DFT results

Q: What does r²SCAN give for BaGe7P12 (R-3, #148)?
A: The volume per atom is 21.9 Å3/atom.

Q: What does r²SCAN give for Y3Ir7B2 (R-3m, #166)?
A: The perceptual lightness L* is 82, the a* value is -1, the color parameter b* is 4 and the chroma C* is 4.

Task: estimate the r2SCAN+U and HSE06 result for BiFe2InO6 (R3).
Answer: wavenumber ν̃ of the most intense IR line 282 cm^-1, IIR of the strongest band 3866 km/mol, IR intensity summed over all modes 10840 km/mol and highest longitudinal-optic (LO) polar mode frequency 657 cm^-1

Q: What does r2SCAN+U give for Na3Cu2FeO6 (C2/m) (remark: the magnetic order is undecided)?
A: The largest atomic magnetic moment is 2.93 Bohr magnetons, the magnetization is 0.46 T and the energy of the lowest non-ferromagnetic order relative to the ferromagnetic state is 0.0 meV per magnetic atom.

Task: estimate the r2SCAN with hybrid band edges result for an a-Al0.7La0.3O0.91N0.39/GaN stack (remark: a learned potential made the glass; this method failed a lab check: barrier for electrons).
Answer: conduction-band offset ΔEc (insulator relative to the semiconductor) 1.73 eV

Q: What does GGA-PBEsol give for a sheet of ZrS2?
A: The E_vac − E_CBM is 5.35 eV.

Q: What does HSE give for LuBr3 (R-3, #148)?
A: The computed E_gap is 5.21 eV.

Q: What does r²SCAN give for K2Cu4Co2S5 (I4/mmm)?
A: The volume per atom is 17.8 Å3/atom.

Q: What does r²SCAN give for Ba3CaGa4 (C2/m, #12)?
A: The worst-axis resistivity scaling figure of merit ρ0 × λ is 60.6 ×10⁻¹⁶ Ω m² and the transport spin polarization is 14 %.

Q: What does r2SCAN+rVV10 give for amorphous Al61La27Nb12 oxide (remark: a learned potential made the glass)?
A: The glass-limit thermal conductivity at room temperature from Cahill's formula is 1.0 W/mK, the Cahill-Pohl minimum thermal conductivity at high temperature is 1.2 W/mK, the longitudinal sound velocity is 5.90 km s⁻¹ and the shear wave velocity is 3.03 km s⁻¹.

Task: estimate the HSE result for Sc2Ir2O7 (Fd-3m).
Answer: computed E_gap 0.55 eV

Task: estimate the r²SCAN result for Ba2ZnGa7 (P-4m2).
Answer: absolute value of the nuclear quadrupole coupling constant of zinc 11.8 MHz and max. NQR freq. (Zn) 3.53 MHz

Task: estimate the r2SCAN+rVV10 result for AlSeCl (C2/m).
Answer: Vzz at the Al nucleus -1.81 ×10²¹ V/m², asymmetry parameter η of the Al EFG tensor 0.36, absolute value of the nuclear quadrupole coupling constant of aluminum 6.41 MHz, max. NQR freq. (Al) 1.88 MHz, Vzz at the Se nucleus 5.67 ×10²¹ V/m² and asymmetry parameter η of the Se EFG tensor 0.76

Task: estimate the r2SCAN+U result for BaV(SO4)2 (R-3, #148) (temperature: 300 K).
Answer: 50% thermal conductivity accumulation frequency 54 cm^-1 and 90% thermal conductivity accumulation frequency 162 cm^-1

Task: estimate the r²SCAN result for NbSb3(PO4)6 (R3, #146).
Answer: Nb 4d electron count per atom (filled states) 2.5, mean energy of the filled niobium 4d states measured from the valence band edge -6.10 eV, Sb 5s electron count per atom (filled states) 1.0, mean energy of the filled antimony 5s states measured from the valence band edge -8.19 eV, Sb 5p electron count per atom (filled states) 1.1 and mean energy of the filled antimony 5p states measured from the valence band edge -7.57 eV

Q: What does r2SCAN+rVV10 give for AgSb4Te7 (P-3m1, #164)?
A: The worst-axis resistivity scaling figure of merit ρ0 × λ is 83.4 ×10⁻¹⁶ Ω m².

Task: estimate the r2SCAN + SOC result for p-type conduction in CaFe2O4-type SrY2O4.
Answer: (S²σ/τ)_max at room temperature 8.2 ×10¹⁰ W/(m K² s) and (S²σ/τ)_max at T = 600 K 15 ×10¹⁰ W/(m K² s)

Q: What does r²SCAN give for TiBiSb (Ima2, #46)?
A: The Ti 3d electron count per atom (filled states) is 3.0, the EF-referenced center of mass of the occupied Ti 3d partial DOS is -1.65 eV, the Bi 6s electron count per atom (filled states) is 1.8, the EF-referenced center of mass of the occupied Bi 6s partial DOS is -11.35 eV, the Bi 6p electron count per atom (filled states) is 3.3 and the EF-referenced center of mass of the occupied Bi 6p partial DOS is -3.27 eV.

Q: What does r²SCAN give for Pd2Pt5P2 (P-1)?
A: The Pd-4d N(EF) per eV per Pd atom is 0.39, the Pt-5d N(EF) per eV per Pt atom is 0.40 and the P-3p N(EF) per eV per P atom is 0.30.

Q: What does r²SCAN give for beta-Li2TiO3 (C2/c, #15)?
A: The average on-site force constant of Li is 55 N/m, the average on-site force constant of Ti is 363 N/m and the average on-site force constant of O is 205 N/m.

Task: estimate the HSE result for mobile electrons in PrCuPb (P63/mmc, #194).
Answer: thermoelectric power (TEP) at room temperature with doping of 1e+18 per cubic centimetre -5 μV/K, thermoelectric power (TEP) at room temperature with doping of 1e+19 per cubic centimetre -5 μV/K, thermoelectric power (TEP) at room temperature with doping of 1e+20 per cubic centimetre -5 μV/K and thermoelectric power (TEP) at room temperature with doping of 1e+21 per cubic centimetre -10 μV/K

Task: estimate the r2SCAN+rVV10 with HSE06 band edges result for the Ia-3 Tm2O3(110)/Fm-3m CaF2(110) interface (remark: 4f levels left out).
Answer: VBO (film − the substrate) 3.14 eV and CBO (film − the substrate) -0.707 eV

Task: estimate the r²SCAN result for Ti4VFe3 (P4/mmm).
Answer: shear elastic modulus 93.9 GPa, elastic modulus 238 GPa, Poisson ratio 0.27, mass per unit volume 6.33 g/cc, K 170 GPa and universal anisotropy 0.20

Task: estimate the r2SCAN with HSE06 band edges result for Zn vacancy in ZnAs2 (P21/c) (site 4e at 0.08 0.25 0.39, in the growth that favours it most) (remark: further charges may be stable).
Answer: E_form at the VBM (q = 0) 1.52 eV, E_form at the VBM (q = -1) 1.68 eV and E_form at the VBM (q = -2) 2.22 eV

Task: estimate the r2SCAN+SOC result for the (1 1 0) Cs2KIrF6 surface (Fm-3m, #225) (9.6 Å thick layer).
Answer: surface formation energy 0.41 J/m²

Q: What does r²SCAN give for MgTi2O5 (Cmc21, #36)?
A: The percentage lattice strain Δa/a at 1% volume dilatation is 0.19, the axial strain εb (%) at a volume strain of 1% is 0.43 and the axial strain εc (%) at a volume strain of 1% is 0.38.

Q: What does r²SCAN give for Sc4MoAl3 (I4/mmm, #139)?
A: The phonon resistivity ρph perpendicular to c at room temperature is 33.12 μΩ cm, the ρc (phonon-limited, 300 K) is 31.64 μΩ cm, the total EPC strength λ is 0.204 and the electron mean free path λ (300 K) is 8.456 nm.

Q: What does r²SCAN give for the (10-11) C14 ZrAl2 surface (P63/mmc, #194) (outermost layer a half layer of Zr, subsurface 2 Al and, on the other side, outermost layer a half layer of Zr, subsurface ZrAl)?
A: The surface energy γ̄ (mean of top and bottom surfaces) is 1.82 J/m² and the tensile surface stress averaged over both faces and all in-plane directions is 2.1 N/m.

Q: What does r2SCAN+rVV10 give for MoSeS (P-3m1, #164) (temperature: 300 K)?
A: The lattice thermal conductivity along the a axis within a single 100 nm grain is 28 W/mK, the intragrain lattice thermal conductivity along b for a grain size of 100 nm is 28 W/mK and the c-axis lattice thermal conductivity of a single 100 nm grain is 0.77 W/mK.

Q: What does HSE give for LaSbS2Br2 (P21/c, #14)?
A: The volume per atom is 30.4 Å3/atom.
Measurements on it find a volume of 28.48 Å³/atom (diffraction).

Task: estimate the r2SCAN+rVV10 result for Y6BiAs3Se2 (C2/m).
Answer: interband ε2 at 3 eV 8.8 and interband ε2 at 5 eV 8.8

Q: What does r2SCAN+rVV10 give for C2H12O4S (P21/c, #14)?
A: The Vzz at the S nucleus is -20.5 ×10²¹ V/m², the asymmetry parameter η of the S EFG tensor is 0.41, the absolute value of the nuclear quadrupole coupling constant of sulfur is 34.5 MHz and the max. NQR freq. (S) is 17.7 MHz.